First-principles data

[DFT-r2SCAN] Sc₂NiZn₁₆ (R3m, no. 160): density = 7.11 g/cm^3, energy relative to competing phases = 22 meV atom⁻¹, cohesive energy per atom = 2.11 eV per atom, total DOS at the Fermi energy = 0.37 per eV per atom
[DFT-r2SCAN] Ba₆IrCu (R3̄, no. 148): net magnetic moment μ = 0.08 μB per atom
[r²SCAN+rVV10] 3R-NbSe2 (R3m): Nb 4d partial density of states at the Fermi level per eV per Nb atom = 0.81, Se 4p partial density of states at the Fermi level per eV per Se atom = 0.10
[DFT-r2SCAN] Ti₂ZnGa₃(001) (Cmmm, no. 65), top layer half a layer of ZnGa₂, then Ti₂Ga: surface formation energy = 1.86 J/m²
[r²SCAN+rVV10] Y₂Pd₆Al (C2/m, no. 12): K0 = 137 GPa
[r²SCAN with spin–orbit coupling] HP-Bi₂O₃ (P31c, no. 159), hole carriers: (PF/τ)_max (300 K) = 10 ×10¹⁰ W/(m K² s), (PF/τ)_max (600 K) = 20 ×10¹⁰ W/(m K² s), (PF/τ)_max (900 K) = 24 ×10¹⁰ W/(m K² s)
[HSE06 with spin–orbit coupling] Ag2GeTe2Se (Cmc21), holes: thermopower at 300 K for a doping level of 1e+18 cm⁻³ = 579 μV K⁻¹, thermopower at 300 K for a doping level of 1e+19 cm⁻³ = 382 μV K⁻¹, thermopower at 300 K for a doping level of 1e+20 cm⁻³ = 194 μV K⁻¹, thermopower at 300 K for a doping level of 1e+21 cm⁻³ = 43 μV K⁻¹
[DFT-r2SCAN] Ag₂TlBiCl₆ (R3, no. 146): lowest optical phonon frequency at Γ (imaginary shown as negative) = 34.13 1/cm, ε∞ (isotropic average) = 3.967, n_avg (long-wavelength limit, mean over directions) = 1.992, birefringence n∥ − n⊥ relative to the optic axis = -0.031
[DFT-r2SCAN] Cs₂MgAu₄ (Pnma, no. 62): atomic volume = 32.6 Å^3/atom
[HSE06 with spin–orbit coupling] LiCuO (I4/mmm), electrons: thermopower at 300 K for a doping level of 1e+18 cm⁻³ = -485 μV K⁻¹, thermopower at 300 K for a doping level of 1e+19 cm⁻³ = -290 μV K⁻¹, thermopower at 300 K for a doping level of 1e+20 cm⁻³ = -119 μV K⁻¹, thermopower at 300 K for a doping level of 1e+21 cm⁻³ = -30 μV K⁻¹
[HSE03] MgPd2Cd (Fm-3m): average DOS within approximately ±0.2 eV of the Fermi level = 0.352 states/eV per atom, average vF = 9.426 10⁵ m/s
[DFT-r2SCAN] CaH2 (Fm-3m) (remark: without LO-TO splitting): ω_max(Γ) = 972 1/cm
[DFT-r2SCAN] CaZn (Cmcm, no. 63): a-axis CTE at 300 K = 19.7 ppm/°C, αb (300 K) = 43.0 ppm/°C, αc(300 K) = -1.4 ppm/°C
[DFT-r2SCAN] SrCa₂Zn₂ (P4/mbm, no. 127): atomic volume = 30.5 Å^3/atom
[r²SCAN+rVV10] Pt₄SSe₆Te (P1, no. 1), nitrogen incorporated on the sulfur sublattice (N_S), 1 in 4: a-axis lattice constant = 3.736 Å, unit-cell parameter b = 6.464 Å, c lattice constant = 11.11 Å, average distance from the dopant site to its 3 nearest neighbors = 2.192 Å, relative change in mean atomic volume = -1.218 %
[r²SCAN shifted to the HSE06 gap] Ho3Ga5O12 (Ia-3d): direct absorption onset at α = 10 μm⁻¹ = 6.07 eV, α_dir(589 nm) = 0.00 per μm, η_max of an ideal 0.5 μm thick solar cell (direct transitions only) = 0.0 %
[DFT-r2SCAN] TaPd12Cu6 (R-3): N(EF) with SOC = 0.36 per eV per atom
[DFT-r2SCAN] Ca₂Ag₇Al₃ (P2/m, no. 10): elastic stiffness constant C46 = 1.6 GPa
[DFT-r2SCAN] Sr₅In₂N₄ (Cmce, no. 64): elastic stiffness constant C44 = 42.3 GPa, elastic stiffness constant C55 = 42.0 GPa, elastic stiffness constant C66 = 31.3 GPa
[DFT-HSE06] CaCu₃MnRu₃O₁₂ (R3̄, no. 148): calculated min. direct gap = 0.44 eV
[DFT-r2SCAN] Zr₃Ti₂Ga₃ (P6₃/mcm, no. 193): net magnetic moment μ = 0.22 μB per atom
[DFT-r2SCAN] KMg₃AlSi₃O₁₀(OH)₂ (P1, no. 1): magnitude of the Al quadrupole coupling constant = 2.17 MHz, highest Al NQR frequency = 0.650 MHz
[r²SCAN+rVV10] Pb(001) on La₂O₃(0001) (A-type sesquioxide type): metal–substrate distance = 2.82 Å
[DFT-r2SCAN] Mn2GaC (R-3m): largest site-resolved magnetic moment = 2.36 Bohr magnetons, μ_0M_s = 0.00 T, absolute value of the spin polarization at EF = 0.00 %, FM stabilisation energy against the most favourable competing order = -47 meV per magnetic atom; vs measured: Mn2GaC (P63/mmc): ordered moment 1.51 μB (film, 150 nm, for Mn, 300 K, neutron diffraction)